First-principles data

Q: What does HISS give for the v$_{P}^{×}$ defect (site 2 of 2) in KNaMg$_{2}$P$_{2}$ (space group P4mm) (periodic cell with 24 atoms) (remark: doubtful: the k-mesh, or the interpolation on it, may be too coarse)?
A: The computed largest energy gap near the Fermi level is 1.089 eV, the net magnetic moment of the simulation cell (spin only) is 0.250 Bohr magnetons and the largest local magnetic moment (spin contribution) is 0.051 Bohr magnetons.

Q: What does DFT (r2SCAN) give for Rh3Bi2As2 (space group P21/c)?
A: The plasma frequency ω$_{p}$ is 2.91 eV, the √⟨v_F²⟩ is 3.18 ×10⁵ m/s, the ρλ is 20.9 ×10⁻¹⁶ Ω m², the minimum plasma energy ħω_p is 2.30 eV, the largest principal value of ω$_{p}$ is 3.36 eV and the ρ × λ (best axis) is 16.2 ×10⁻¹⁶ Ω m².

Task: estimate the PBEsol+DMFT result for monoclinic Br4 Cl2 Ru1 Tl2 (space group C2/m, No. 12) ((010) plane strained biaxially by -0.75%).
Answer: largest local d moment surviving at long times in the paramagnet 1.705 Bohr magnetons and max. d-shell μ$_{inst}$ 2.109 Bohr magnetons

Q: What does DFT (r2SCAN) give for cubic CaTiO3 (space group Pm-3m)?
A: The band gap pressure coefficient is 10.9 meV/GPa, the computed slope of E$_{g}$ versus the natural logarithm of volume is -2.13 eV, the computed direct-gap volume deformation potential a$_{V}$ is -1.58 eV and the inverse volume compressibility is 195 GPa.
In the lab, CaTiO3 (Pnma) shows a bulk modulus of 171 GPa (high-pressure diffraction).

Q: What does r²SCAN+rVV10 give for Hg11Ga4P4Cl16 (space group C2/m)?
A: The average volume of mercury atoms by Bader partitioning is 29.5 Å3, the average volume of gallium atoms by Bader partitioning is 10.8 Å3, the average volume of phosphorus atoms by Bader partitioning is 21.1 Å3 and the average volume of chlorine atoms by Bader partitioning is 32.9 Å3.

Q: What does DD-RSH-CAM give for the H$_{i}$ defect in NaErS$_{2}$ (space group R$\bar{3}$m) (remark: 4f levels left out)?
A: The (+/-) level relative to the valence band maximum is 2.58 eV and the (+/-) level's depth below the conduction band minimum is 1.35 eV.

Q: What does MACE-MPA-0 (machine-learned potential) give for W5MoN6 (space group P-6m2)?
A: The lowest Γ-point phonon frequency excluding acoustic modes (imaginary reported as negative) is 61.56 1/cm.

Q: What does DFT (r2SCAN) give for Co$_{3}$Pt (space group Pmmm)?
A: The net magnetic moment μ is 1.56 Bohr magnetons per atom.

Task: estimate the DFT (r2SCAN) result for LaHfNbIr$_{2}$ (space group I$\bar{4}$m2).
Answer: nearest-neighbour bond length d(Hf–Ir) 2.63 Å, nearest-neighbour bond length d(Nb–Ir) 2.63 Å and nearest-neighbour bond length d(La–Ir) 3.45 Å

Task: estimate the DFT (r2SCAN) result for TiNi$_{5}$Si (space group P4/mmm).
Answer: occupation n_3d per Ti atom 2.9, Ti 3d-band center vs. E$_{F}$ (occupied states) -3.10 eV, occupation n_3d per Ni atom 8.9, Ni 3d-band center vs. E$_{F}$ (occupied states) -2.62 eV, occupation n_3p per Si atom 3.2 and Si 3p-band center vs. E$_{F}$ (occupied states) -4.78 eV

Q: What does r²SCAN+SOC give for electrons in LiBa2GaS4 (space group P21/m)?
A: The Seebeck coefficient S at T = 600 K and doping concentration 1e+18 cm⁻³ is -498 μV/K, the Seebeck coefficient S at T = 600 K and doping concentration 1e+19 cm⁻³ is -302 μV/K and the Seebeck coefficient S at T = 600 K and doping concentration 1e+20 cm⁻³ is -128 μV/K.

Q: What does DFT (r2SCAN) give for Mg$_{2}$TiPt$_{3}$ (space group P4/mmm)?
A: The average volume per atom is 15.5 Å³ per atom.

Q: What does r²SCAN+rVV10 shifted to the HSE06 gap give for Rb$_{3}$SiS$_{3}$ (space group C2/m)?
A: The zero-frequency electronic refractive index is 1.92, the ε$_{∞}$ is 3.69, the n at 589 nm is 1.98, the long-wavelength Δn is 0.046, the optical anisotropy Δn (589 nm) is 0.049 and the Abbe's number is 20.

Q: What does r²SCAN+U give for SmCrO3 (space group Pnma) (at 600 K)?
A: The κ$_{lat}$ (a axis) is 4.3 W/mK, the b-direction phonon thermal conductivity k$_{ph}$ is 4.6 W/mK and the lattice part of the thermal conductivity along c is 4.6 W/mK.

Task: estimate the DFT (PBEsol) result for SrMgLi2Ga2 (space group P-3m1).
Answer: formation energy from the elements -0.25 eV/atom

Q: What does DFT (r2SCAN) give for Zr$_{2}$Ni$_{2}$Sn (space group P4$_{2}$/mnm)?
A: The net magnetic moment μ is 0.00 Bohr magnetons per atom.

Q: What does DFT (r2SCAN) give for Pd6Pt3Sn (space group P21/m)?
A: The formation energy from the elements is -0.18 eV/atom.

Q: What does r²SCAN+SOC give for hole-type charge carriers in Sr$_{2}$GeSe$_{2}$S$_{2}$ (space group Ama2)?
A: The maximum power factor divided by relaxation time at 300 K is 11 ×10¹⁰ W/(m K² s), the maximum power factor divided by relaxation time at 600 K is 17 ×10¹⁰ W/(m K² s) and the maximum power factor divided by relaxation time at 900 K is 18 ×10¹⁰ W/(m K² s).

Q: What does HSE06+SOC give for the junction between GaSb and Ga$_{0.125}$In$_{0.875}$As on a (001) GaSb substrate?
A: The conduction band offset of Ga0.125In0.875As with respect to GaSb is -0.881 eV, the valence band offset of GaSb with respect to Ga0.125In0.875As is 0.510 eV, the computed band gap of GaSb is 0.589 eV and the computed band gap of Ga0.125In0.875As is 0.218 eV.

Q: What does DFT (r2SCAN) give for HfMoGa$_{2}$ (space group Pnma)?
A: The average volume of hafnium atoms by Bader partitioning is 14.6 Å3, the average volume of molybdenum atoms by Bader partitioning is 18.4 Å3 and the average volume of gallium atoms by Bader partitioning is 16.8 Å3.

Q: What does hybrid DFT (HSE06) give for K$_{2}$SnBr$_{6}$ (space group P4/mnc)?
A: The computed E$_{g}$ (direct) is 2.63 eV, the computed band gap in the presence of spin-orbit coupling is 2.51 eV and the computed direct band gap with SOC is 2.51 eV.

Q: What does DFT-LDA give for delafossite AgInO$_{2}$?
A: The formation energy from the elements is -1.27 eV/atom.

Q: What does PBEsol+SOC give for ZrSnTe (space group P4/nmm)?
A: The (1/ρ)(dρ/dT) at 300 K is 0.36 % per K, the electrical resistivity at 77 K is 5.8 micro-ohm cm, the lowest 8 nm nanowire resistivity among the three axes at 300 K is 68 micro-ohm cm, the current-weighted MFP at 300 K is 13 nm, the Drude relaxation time at 300 K is 31 fs and the electronic thermal conductivity κ$_{e}$ at 300 K estimated using the Wiedemann-Franz law is 20 W/mK.

Q: What does DFT (r2SCAN) give for the (100) surface plane of lead praseodymium selenide (PbPr2Se4) (space group #122) (remark: may be polar)?
A: The surface energy per unit area is 0.63 J m-2.